compound & method & volume of the conventional unit cell [Å³] \\
\hline
H7C6N (Pna21, 56 atoms per cell, 120 K, diffraction) & experiment & 527.9 \\